Computed values

According to r2SCAN+U, ZnMnO₂ [I4̄2d] has a mean vibrational wavenumber of the Zn sublattice of 180 cm-1, a mean vibrational wavenumber of the Mn sublattice of 192 cm-1 and a mean vibrational wavenumber of the O sublattice of 429 cm-1.

According to r²SCAN, neutral interstitial O in VMoIr₆ [P6̄m2] (24-atom cell) has a largest host-atom relaxation distance of 0.357 Å.

According to r2SCAN shifted to the HSE06 gap, barium cuprate [Cmcm] has a long-wavelength limit of the optical refractive index n_∞ of 2.22, an electronic dielectric constant of 4.93, a RI at 589 nm of 2.40, a long-wavelength Δn of 0.840, a birefringence value (Δn) at λ = 589 nm of 1.188 and a lowest photon energy with direct absorption coefficient α_dir ≥ 1 μm⁻¹ of 3.24 eV.

According to r²SCAN, Nb₂Pd [P4/nmm] has a distance between the nearest niobium and palladium atoms of 2.72 Å and a nearest-neighbour spacing d(Nb–Nb) of 2.82 Å.

At the r2SCAN+rVV10 level, SrRhBi₂ [Immm] shows a bare Drude plasma energy of 3.14 eV, a minimum unscreened ħω_p over polarizations of 2.77 eV, an energy of the lowest plasmon mode of 12.93 eV, a solar absorptance of an opaque sample of 48 %, a visible light transmission (VLT) through a 10 nm film of 31 % and a bandwidth of hyperbolic dispersion of 0.00 eV.

According to r²SCAN, ScAg₂Ga [F4̄3m] has an ε_2^inter(0.5 eV) of 21, an ε_2^inter(0.75 eV) of 18, an ε_2^inter(1 eV) of 25, an ε_2^inter(1.25 eV) of 36, an ε_2^inter(1.5 eV) of 27 and an ε_2^inter(2 eV) of 12.

According to r²SCAN, Rb₃CuF₅ [P4/mbm] has a hull distance of 39 meV/atom, a crystal binding energy relative to isolated atoms of 3.75 eV/atom and a density ρ of 4.02 g/cm^3.

According to r2SCAN+rVV10, interstitial Pd in Zn3Te2Se [Cc] has a Pd–host binding energy for a single guest atom of -0.93 eV, a relaxation volume of one Pd interstitial of 11.3 Å^3 and a net spin moment change of the simulation cell after inserting one palladium atom of 0.00 μ_B.

According to r²SCAN, Au2GeSb [R-3m] has a volume-normalised absorption cross-section of a small spherical particle in water over 400–700 nm of 7.1 μm²/μm³ and a volume-normalised absorption cross-section of a small spherical particle in water over 700–1350 nm of 1.7 μm²/μm³.

According to r²SCAN, YMg₂ZrAu₄ [P4/mmm] has an ε_2^inter(3 eV) of 9.7 and an ε_2^inter(5 eV) of 6.8.

At the r²SCAN level, Pt₃Sr on an amorphous Al₂O₃ substrate (remark: a learned potential made the glass; this method failed a lab check: effective work function on HfO₂) shows an effective work function (EWF) of 3.677 eV.

According to r²SCAN, Ba₂Al₃Si₂ [C2/m] has a bare Drude plasma energy of 2.98 eV, a minimum unscreened ħω_p over polarizations of 2.38 eV, an energy of the lowest plasmon mode of 11.38 eV, a solar absorptance of an opaque sample of 54 %, a visible light transmission (VLT) through a 10 nm film of 26 % and a bandwidth of hyperbolic dispersion of 0.00 eV.

At the GGA-PBEsol level, CuPt-ordered InAlP2 [R3m] shows a lowest zone-center optical phonon frequency (negative if imaginary) of 75.15 cm-1, a mean phonon thermal conductivity κ_ph at a temperature of 300 K of 35.41 W/m·K, a κ_lat ⊥ c at 300 K of 39.95 W/m·K, a lattice thermal conductivity in the c direction at 300 K of 26.33 W/m·K and an average κ_L at 300 K (isotopically pure) of 35.54 W/m·K.

According to r2SCAN+U, Sr₂GdMoO₆ [P2₁/c] has an elastic modulus c11 of 225 GPa, an elastic modulus c12 of 119 GPa, an elastic modulus c13 of 81.9 GPa, an elastic modulus c22 of 229 GPa, an elastic modulus c23 of 76.6 GPa and an elastic modulus c33 of 265 GPa.

At the r2SCAN+U shifted to the HSE06 gap level, Li2NiMn2O6 [Cmce] shows a lowest photon energy with direct absorption coefficient α_dir ≥ 1 μm⁻¹ of 3.34 eV, a calculated absorption onset relative to the band gap of 0.13 eV, a lowest photon energy with direct absorption coefficient α_dir ≥ 10 μm⁻¹ of 3.89 eV, a coefficient of direct absorption for 589 nm light of 0.00 per μm and a η_max of an ideal 0.5 μm thick solar cell (direct transitions only) of 1.3 %.

According to HSE, Se replacing O in Zr₃₃.₃₃O₆₆.₆₇ glass (remark: this method failed its lab check; a learned potential made the glass) has a site-to-site standard deviation of the ε(+2/+1) transition level relative to the valence band maximum of 0.30 eV, a site-to-site standard deviation of the ε(+1/0) transition level relative to the valence band maximum of 0.34 eV and a site-to-site standard deviation of the ε(+2/0) transition level relative to the valence band maximum of 0.28 eV.

According to r2SCAN with HSE06 band edges, Zn on Ga's site in CuMg2GaSe4 [I-42m] (remark: further charges may be stable) has an unpaired electron count at charge 0 of 1 and an unpaired electron count at charge -1 of 0.00.

At the r²SCAN level, NaCaI3 [R-3] shows a density ρ of 3.72 g/cm^3, a formation energy with respect to competing phases of 17 meV/atom and a crystal binding energy relative to isolated atoms of 3.08 eV/atom.

At the r²SCAN level, a LaAsO(101̄) slab [P2₁/m] shows a surface formation energy of 0.74 J m-2.

According to r2SCAN+rVV10, KGa2UCl8 [P2/m] has an atomic volume of 31.8 Å³ per atom.

According to r²SCAN, Ba₂AlRuO₆ [Fm3̄m] has a bulk modulus of 175 GPa.

According to r2SCAN with independent particles and G0W0's gap, at 589 nm, DyTaN₂S [P3m1] (remark: 4f levels left out) has a birefringence at 589 nm (if below the direct band gap) of 0.037 and a sub-direct-gap refractive index n(589 nm) of 3.06.

At the HISS level, RuCd₂ [I4/mcm] shows a mean density of states in a window of roughly ±0.4 eV centred on E_F of 0.367 states/eV per atom and a highest Γ-point phonon frequency of the simulation cell of 297.3 cm-1.

According to r2SCAN+rVV10, cadmium diarsenide [Pna2₁] has an electron effective mass m_n* (density of states) of 0.41 m_e, a N_C (300 K) of 6.6e+18 per cm³, a ΔE to next CB of 0.00 eV, a m_h of 0.66 m_e, a m_dh* of 1.8 m_e and a valence-band effective DOS at 300 K of 6.3e+19 per cm³. Measurements on CdAs2 (I4122) find a hole mass of 0.346 m_e (in the basal plane, cyclotron resonance).